The ionization energy of Os is 8.44 eV. Na's ionization energy is 5.14 eV. In's ionization energy is 5.79 eV. Tables give the ionization energy of Cl as 12.97 eV. What is the ionization energy of Tb? It is 5.86 eV. The measured ionization energy of Sn is 7.34 eV.